* LiBiS (space group P21/m): PBE0 calculated E_g^dir 0.570 eV
* Ag2 Ga2 Se1 Te3 (space group #5): hybrid DFT (HSE06) calculated E_g^dir 1.207 eV, hole effective mass (harmonic mean over directions) 0.222 mₑ
* Ba2 O6 Pb1 Ti1 (space group #123), lattice fixed to that of Ba2TiRuO6: hybrid DFT (HSE06) calculated E_g^dir 2.847 eV
* fluorite CaF2, +2% equibiaxial strain in (110): hybrid DFT (HSE06) calculated E_g^dir 9.432 eV [lab value: unstrained CaF2 (Fm-3m): smallest direct gap 12.1 eV (far-UV reflectance)]
* Ba2ZnWO6 (space group Fm-3m), +1.2% biaxial strain in the (110) plane: DD-RSH-CAM calculated E_g^dir 5.649 eV
* Pb3 Se2 Sn2 Te3 (space group #12), (100) facet, film 12.8 angstroms in thickness: DFT-LDA calculated E_g^dir 0.415 eV
* In1 N7 Sc6 (space group #139): DD-RSH-CAM calculated E_g^dir 1.290 eV
* CaCdAs (space group C2/m), on the lattice of CaZnAs: DFT (r2SCAN) calculated E_g^dir 1.272 eV
* Au2 Hg1 S3 Si1 Te1 (space group #8), (001) plane strained biaxially by +2.25%, remaining dimensions unchanged: SCAN+rVV10 calculated E_g^dir 0.209 eV
* FeSeO (space group P21/c), -2.4% biaxial strain in the (100) plane: hybrid DFT (HSE06) calculated E_g^dir 3.024 eV, total energy per atom referenced to zero strain 16.87 meV/atom, mean in-plane stress σ_∥ (positive = tensile) -9.549 GPa
* 1T-HfS2 (space group #164), (0001) plane strained biaxially by +1.5%, remaining dimensions unchanged: mBEEF calculated E_g^dir 2.223 eV
* ordered Hf0.2Zr0.8Se2 (space group #164): rVV10 calculated E_g^dir 0.952 eV